Q: What does r2SCAN+U+rVV10 give for NH₄VBr₃ in No. 173?
A: The N–H nearest-neighbor distance is 1.02 Å, the H–Br nearest-neighbor distance is 2.43 Å and the V–Br nearest-neighbor distance is 2.64 Å.

Q: What does DFT (r2SCAN) give for potassium platinum neptunium sulfide (KPtNpS₃) in No. 63?
A: The n(K 3p) per atom summed over filled states is 6.0, the mean energy of the filled potassium 3p states measured from the Fermi level is -13.97 eV, the n(Pt 5d) per atom summed over filled states is 8.7, the mean energy of the filled platinum 5d states measured from the Fermi level is -3.21 eV, the n(Np 6d) per atom summed over filled states is 2.5 and the n(Np 5f) per atom summed over filled states is 4.0.

Q: What does DFT (r2SCAN) give for the Sr-Au-In compound Sr₃Au₂In₃ in No. 63?
A: The enthalpy of formation is -0.67 eV/atom.

Q: What does DFT (r2SCAN) give for barium lead zirconium oxide (BaPbZr₂O₆) in No. 26?
A: The crystal density is 6.99 g/cm3, the formation energy ΔE_cp relative to the most competing phases is 23 meV atom⁻¹ and the cohesive energy is 6.48 eV/atom.

Q: What does r2SCAN+U shifted to the HSE06 gap give for calcium cobalt niobium oxide (Ca₂CoNb₂O₈) in No. 15?
A: The direct absorption onset at α = 1 μm⁻¹ is 4.17 eV, the calculated excess of the optical onset over the energy gap is 0.22 eV, the direct absorption onset at α = 10 μm⁻¹ is 4.59 eV, the α at 589 nm (direct transitions only) is 0.00 per μm and the ideal solar cell efficiency η (thickness L = 0.5 μm, direct absorption) is 0.0 %.

Q: What does DFT (r2SCAN) give for Ga₂GeWN₄ in No. 156?
A: The crystal density is 7.25 g/cm3 and the cohesive energy is 4.78 eV/atom.

Task: estimate the DFT (r2SCAN) result for tantalum gallium carbide (Ta₃GaC) in No. 63.
Answer: volume per atom 14.6 Å³/atom

Task: estimate the DFT (LDA) result for zinc-site bismuth (Bi_Zn) (site 1 of 3) in ordered Mg₀.₁₂₅Cd₀.₁₂₅Zn₀.₇₅S in No. 111 (1 in every 12 substituted).
Answer: calculated maximum gap around the Fermi energy 1.479 eV and calculated gap between the highest occupied and lowest unoccupied levels 0.000 eV

Task: estimate the r2SCAN+rVV10 result for HfRhBi in Pnma.
Answer: magnetic moment 0.00 μB/atom

Task: estimate the DFT (PBEsol) result for Si₂C₃ in No. 8.
Answer: calculated bandgap 0.41 eV

Task: estimate the r2SCAN+rVV10 result for lead actinium iodide (PbAc₂I₂) in No. 164.
Answer: rigidity modulus 12 GPa and elastic modulus 29 GPa

Task: estimate the DFT (r2SCAN) result for zinc aluminum chromium sulfide (ZnAlCrS₄) in No. 74.
Answer: B_0 95 GPa

Q: What does r2SCAN+U give for yttrium nickel cobalt oxide (Y₂NiCoO₆) in No. 148?
A: The electric field gradient (EFG) V_zz at yttrium nuclei is 10.7 ×10²¹ V/m², the EFG asymmetry parameter η at the Y site is 0.00, the electric field gradient (EFG) V_zz at nickel nuclei is 0.104 ×10²¹ V/m², the EFG asymmetry parameter η at the Ni site is 0.00, the magnitude of the Ni quadrupole coupling constant is 0.408 MHz and the highest-frequency Ni NQR line is 0.204 MHz.

Q: What does DFT (r2SCAN) give for ordered Cs₀.₇₅Na₀.₂₅Au in No. 221?
A: The enthalpy of formation is -0.19 eV/atom.

Task: estimate the DFT (r2SCAN) result for Tl₂CdCl₂F₂ in No. 139.
Answer: formation energy relative to the convex hull 0.0 meV atom⁻¹, cohesive energy 3.11 eV/atom, crystal density 6.47 g/cm3 and ΔE_f with SOC -1.690 eV/atom

Task: estimate the r2SCAN+rVV10 result for cesium strontium uranium selenide (Cs₂SrUSe₄) in No. 10.
Answer: formation energy relative to the convex hull 0.0 meV atom⁻¹, cohesive energy 4.33 eV/atom, crystal density 5.43 g/cm3 and ΔE_f with SOC -1.792 eV/atom

Q: What does Boltzmann equation in PET-OMat, on a structure that the potential relaxed and DFT didn't give for Cs₄TiSiAs₄ in No. 23 (temperature: 300)?
A: The relative coherence contribution to the lattice thermal conductivity at 300 K (BTE, machine-learned potential) is 12.91 %, the four-phonon scattering fraction for heat-carrying phonons at 300 K (BTE, MLIP) is 13.5 %, the phonon mean free path at which the normalized cumulative κ_L reaches 0.5 (BTE with an MLFF, T = 300 K) is 8.3 nm, the BTE-calculated a-axis lattice thermal conductivity κ_L at T = 300 K using a machine learning potential (MLP) is 0.34 W/(m K), the MLIP-based phonon thermal conductivity in the b direction at 300 K from Boltzmann transport theory is 0.25 W/(m K) and the c-axis lattice thermal conductivity at 300 K from the Boltzmann transport equation with a machine-learned potential is 1.33 W/(m K).

Task: estimate the DFT (r2SCAN) result for CeRuSbO in P4/nmm (on the lattice of CeRuAsO).
Answer: C13 110.9 GPa, C33 115.4 GPa, C44 82.35 GPa, largest local magnetic moment (spin contribution) 0.664 μB, VRH Poisson's ratio 0.303 and isotropic aggregate V_P 4.757 km/s

Q: What does PET-MAD-S 1.6 (machine-learned potential) give for Ba2LuPO6 in Fm-3m (+0.8% biaxial strain in the (001) plane)?
A: The volume per atom is 12.7 Å³/atom.

Q: What does DFT (r2SCAN) give for the Mg-Ag-Zn compound MgAg₂Zn₆ in No. 71?
A: The hyperbolic bandwidth is 0.00 eV and the mean imaginary part of the interband dielectric function from 800 to 2500 nm is 39.

Q: What does r2SCAN+rVV10 shifted to the HSE06 gap give for C₆H₄Br₂S in No. 14?
A: The n (E ∥ b, λ = 589 nm) is 1.82, the refractive index along the c axis at 589 nm is 1.93 and the refractive index at 589 nm normal to the bc plane is 2.45.

Task: estimate the r2SCAN0 result for the neutral oxygen vacancy (V_O) in dysprosium magnesium titanium oxide (Dy₂MgTiO₆) in No. 14 (in the oxygen-rich limit).
Answer: E_f 6.89 eV

Task: estimate the r2SCAN+rVV10 result for P42/nmc HfO2(001) on I-42m Zr3GeO8(001).
Answer: work of separation per unit area 3.32 J/m², smallest cross-interface atomic separation 2.14 Å and interface dipole Δ 0.46 eV

Q: What does DFT (r2SCAN) give for amorphous boron magnesium oxynitride (Mg/(B+Mg) = 0.42, N/(N+O) = 0.28) (remark: a learned potential made the glass)?
A: The static dielectric constant ε_0 is 7.585.

Q: What does DFT (r2SCAN) give for lanthanum gallium zirconium oxide (LaGaZrO₅) in No. 15?
A: The centre wavenumber of the strongest Raman band is 314 cm-1, the integrated intensity of the strongest Raman line as a percentage of the total is 19, the absolute Raman efficiency of the dominant peak is 96 ×10⁻⁹ per cm per sr, the combined scattering efficiency of all Raman-active modes is 500 ×10⁻⁹ per cm per sr and the mean optical dielectric constant is 4.05.

Q: What does DFT (r2SCAN) give for calcium copper silicide (CaCuSi₂) in No. 11?
A: The mean imaginary part of the interband dielectric function from 800 to 2500 nm is 21.

Task: estimate the DFT (r2SCAN) result for CaVOS₂ in No. 12.
Answer: bulk modulus under hydrostatic loading 89.9 GPa

Task: estimate the r2SCAN+rVV10 result for CrSb2S4Br in C2/m.
Answer: formation energy relative to the convex hull 30 meV atom⁻¹, cohesive energy 3.50 eV/atom, crystal density 4.58 g/cm3 and ΔE_f with SOC -0.601 eV/atom

Q: What does hybrid DFT (HSE06) give for the (311) surface plane of double perovskite Sr₂CoNbO₆ in No. 225 (half a plane of Nb termination above SrO₃, from the bulk band edges)?
A: The E_vac − E_VBM is 6.60 eV.

Task: estimate the r2SCAN+U result for YFeO4 in I41/amd.
Answer: per-axis rms displacement of Y atoms from equilibrium at 298 K 0.076 Å, per-axis rms displacement of Fe atoms from equilibrium at 298 K 0.076 Å and per-axis rms displacement of O atoms from equilibrium at 298 K 0.105 Å

Task: estimate the DFT (PBEsol) result for wurtzite ZnS in P63mc (at 6 GPa).
Answer: volume per atom 18.0 Å³/atom
As measured, ZnS (P63mc) at ambient pressure has a volume of 19.81 Å³/atom (diffraction).

Q: What does G0W0+BSE give for h-boron nitride (shear strain of +1.2% between the [11-20] and [0001] directions)?
A: The electron–hole binding energy of the lowest direct excitonic state is 0.845 eV, the optical gap (lowest bright exciton) is 5.728 eV and the refractive index at λ = 589 nm from the Bethe–Salpeter equation is 2.103.
Measurements on unstrained BN (3-coordinated, P63/mmc) find a refractive index of 1.952 (at 589 nm, mean over crystal directions). Measurements on unstrained BN (hexagonal, P63/mmc) find an exciton binding energy of 130 meV.